{"formula": "Cs2PtCl6 (Fm-3m, 36 atoms per cell, diffraction)", "source": "experimental", "cell volume V": "1059 Å³, or 29.41 Å³ per atom"}
{"formula": "SrB4H20N2 (Pbca, 108 atoms per cell, 298 K, diffraction)", "source": "experimental", "cell volume V": "985.5 Å³, or 9.12 Å³ per atom"}
{"formula": "NaBiF6 (R-3, hexagonal axes, 24 atoms per cell, powder XRD)", "source": "experimental", "cell volume V": "392.5 Å³, or 16.36 Å³ per atom"}
{"formula": "Nb3B4 (Immm, Z = 2, diffraction)", "source": "experimental", "cell volume V": "153.7 Å³, or 10.98 Å³ per atom"}
{"formula": "LaNi9Si4 (I4/mcm, 56 atoms per cell, polycrystal, X-ray powder diffraction)", "source": "experimental", "cell volume V": "709.9 Å³, or 12.68 Å³ per atom"}
{"formula": "CaSn3 (cP4, Pm-3m, 4 atoms per cell)", "source": "experimental", "cell volume V": "106.5 Å³, or 26.62 Å³ per atom"}
{"formula": "MgY (CsCl type, Pm-3m, Z = 1, 298 K)", "source": "experimental", "cell volume V": "54.44 Å³, or 27.22 Å³ per atom"}
{"formula": "Ba2YbTaO6 (Fm-3m, 40 atoms per cell, diffraction)", "source": "experimental", "cell volume V": "590.7 Å³, or 14.77 Å³ per atom"}
{"formula": "WS2 (2H, P63/mmc, 6 atoms per cell)", "source": "experimental", "cell volume V": "106.1 Å³, or 17.68 Å³ per atom"}
{"formula": "GdB6 (Pm-3m, Z = 1, polycrystal)", "source": "experimental", "cell volume V": "69.25 Å³, or 9.89 Å³ per atom"}
{"formula": "Re5Si3 (W5Si3 type, I4/mcm, Z = 4)", "source": "experimental", "cell volume V": "436.8 Å³, or 13.65 Å³ per atom"}
{"formula": "SnTe (Fm-3m, 8 atoms per cell, room-temperature powder XRD)", "source": "experimental", "cell volume V": "252.4 Å³, or 31.56 Å³ per atom"}
{"formula": "InSb (zincblende, F-43m, Z = 4, 300 K, approximate)", "source": "experimental", "cell volume V": "274.6 Å³, or 34.33 Å³ per atom"}
{"formula": "Gd3Ga5O12 (garnet, Ia-3d, 160 atoms per cell, high-purity stoichiometric)", "source": "experimental", "cell volume V": "1896 Å³, or 11.85 Å³ per atom"}
{"formula": "H8C6NClO3 (P21/c, 76 atoms per cell, 298 K, diffraction)", "source": "experimental", "cell volume V": "809.1 Å³, or 10.65 Å³ per atom"}
{"formula": "NaWO3 (perovskite, Pm-3m, Z = 1, cubic or pseudocubic perovskite cell)", "source": "experimental", "cell volume V": "57.61 Å³, or 11.52 Å³ per atom"}
{"formula": "La2O3 (P-3m1, Z = 1, powder X-ray diffraction)", "source": "experimental", "cell volume V": "82.11 Å³, or 16.42 Å³ per atom"}
{"formula": "BaCu2Ge2O7 (Pnma, 48 atoms per cell, diffraction)", "source": "experimental", "cell volume V": "664 Å³, or 13.83 Å³ per atom"}
{"formula": "KF (NaCl type, Fm-3m, Z = 4, derived from density with Avogadro number 6.2e23, from measured density)", "source": "experimental", "cell volume V": "149.7 Å³, or 18.72 Å³ per atom"}
{"formula": "H6C5O2 (P21/c, Z = 8, 163 K, diffraction)", "source": "experimental", "cell volume V": "950.6 Å³, or 9.14 Å³ per atom"}
{"formula": "ZnH2C2BrN3 (P21/c, Z = 4, 90 K, diffraction)", "source": "experimental", "cell volume V": "542.1 Å³, or 15.06 Å³ per atom"}
{"formula": "Sr2IrO4 (tetragonal layered perovskite, K2NiF4-derived, I41/acd, 56 atoms per cell, 298 K, powder XRD)", "source": "experimental", "cell volume V": "779.2 Å³, or 13.92 Å³ per atom"}
{"formula": "LaMnO3 (perovskite, R-3c, R-3c, hexagonal axes, Z = 6, XRD Rietveld refinement)", "source": "experimental", "cell volume V": "353.2 Å³, or 11.77 Å³ per atom"}
{"formula": "Rb2Hg7 (P-3m1, Z = 1, Rietveld refinement of powder diffraction data)", "source": "experimental", "cell volume V": "266.7 Å³, or 29.63 Å³ per atom"}
{"formula": "Rb2U2O7 (P21/c, 22 atoms per cell, diffraction)", "source": "experimental", "cell volume V": "385.6 Å³, or 17.53 Å³ per atom"}
{"formula": "Co2MnSn (L2_1 Heusler, Fm-3m, 16 atoms per cell)", "source": "experimental", "cell volume V": "215.9 Å³, or 13.49 Å³ per atom"}
{"formula": "GdP (NaCl type, Fm-3m, 8 atoms per cell)", "source": "experimental", "cell volume V": "187.4 Å³, or 23.43 Å³ per atom"}
{"formula": "Na3Li3Sc2F12 (Ia-3d, 160 atoms per cell, diffraction)", "source": "experimental", "cell volume V": "2004 Å³, or 12.52 Å³ per atom"}
{"formula": "Nb3Ge (Cr3Si type, Pm-3n, 8 atoms per cell, Nb-rich limit of homogeneity range)", "source": "experimental", "cell volume V": "138.8 Å³, or 17.34 Å³ per atom"}
{"formula": "TlAgTe2 (I-4m2, 8 atoms per cell, diffraction)", "source": "experimental", "cell volume V": "233.9 Å³, or 29.23 Å³ per atom"}
{"formula": "Na3KAl4Si4O16 (nepheline, P63, 56 atoms per cell, hexagonal, rounded value for solid solution range)", "source": "experimental", "cell volume V": "727.5 Å³, or 12.99 Å³ per atom"}
{"formula": "CoO (rock-salt, Fm-3m, Z = 4)", "source": "experimental", "cell volume V": "77.31 Å³, or 9.66 Å³ per atom"}